First-principles data

1. Ga (111)/AgAlO2 (10-10): r2SCAN+rVV10 with HSE06 band edges (remark: this method failed a lab check: a barrier's change between two metals on one substrate) electron Schottky barrier 0.643 eV, hole Schottky barrier 2.23 eV
2. Sr2CaPd4Ga3 (space group P-4m2): r2SCAN Ca NQCC (absolute value) 3.04 MHz, maximum calcium nuclear quadrupole resonance (NQR) frequency 0.652 MHz
3. Y5RuCu4 (space group P4/mmm, No. 123): r2SCAN a-axis plasma energy 4.5 eV, plasma energy along the c axis 4.1 eV
4. ScCu2Zn2Ga2 (space group C2/m, No. 12): r2SCAN shear modulus 30.8 GPa, E 83.6 GPa, Poisson's ratio ν 0.35, density ρ 6.95 g cm⁻³, modulus of hydrostatic compression 94.3 GPa, universal anisotropic index 5.4
5. InAlN2 (space group I-42d, No. 122): r2SCAN shifted to the HSE06 gap calculated onset–gap separation (E_onset − E_gap) 0.07 eV, photon energy at which the direct absorption coefficient reaches 10 μm⁻¹ 3.48 eV, linear absorption coefficient (direct transitions, 589 nm) 0.00 per μm, η_max of an ideal 0.5 μm thick solar cell (direct transitions only) 10.3 %
6. TaW3 (space group P2/m, No. 10): r2SCAN % change in a per 1% change in cell volume 0.35, relative change in lattice constant b (%) for a volume expansion of 1% 0.32, percent change in lattice parameter c per 1% change in volume 0.33
7. SiSeS (space group Cmmm, No. 65), at 300 kelvin: r2SCAN+rVV10 phonon frequency below which 50% of the heat is carried for a grain size of 100 nm 92 cm⁻¹, phonon frequency below which 90% of the heat is carried for a grain size of 100 nm 368 cm⁻¹
8. In2AsP (space group P-4m2, No. 115), Cr(In) defect: r2SCAN+rVV10 with HSE06 band edges transition level ε(+/0) measured from the VBM 0.23 eV, transition level ε(+/0) measured down from the CBM 0.66 eV
9. potassium metasilicate (space group Cmce, No. 64): r2SCAN cell volume per atom 15.7 Å^3/atom; vs experimental value: K2SiO3 (P21/c): volume = 16.80 Å³/atom (diffraction)
10. K2Zn6O7 (space group Pnnm, No. 58), NSP calculation: r2SCAN E_f -1.60 eV atom⁻¹
11. AgCuCdGeSe4 (space group I-4): GW (G0W0@HSE06) Z_VBM 0.75, CBM quasiparticle weight Z 0.78
12. ThAg2P2 (space group P-3m1, No. 164): r2SCAN mean onsite force constant of the thorium atoms 153 N/m, mean onsite force constant of the silver atoms 49 N/m, mean onsite force constant of the phosphorus atoms 122 N/m
13. C12H12Br2MnN4O2 (space group C2/c, No. 15): HSE06 calculated minimum vertical gap between the valence and conduction bands 2.71 eV
14. Sr3SnHf2O9 (space group P4/mmm, No. 123), pressure: 1.5 GPa: r2SCAN length of lattice vector a 4.087 Å, cell parameter along the c axis 12.21 Å, density ρ 7.184 g cm⁻³, average nearest-neighbor distance 2.204 Å, average nearest-neighbor distance at the 12-coordinate Sr site 2.886 Å
15. FeCoNiPt (space group Pmmm, No. 47): r2SCAN partial DOS of Fe 3d states at EF per eV and Fe atom 0.31, partial DOS of Co 3d states at EF per eV and Co atom 0.67, partial DOS of Ni 3d states at EF per eV and Ni atom 0.38, partial DOS of Pt 5d states at EF per eV and Pt atom 0.19
16. Zr5Al11 (space group P4mm, No. 99): r2SCAN cell volume per atom 17.7 Å^3/atom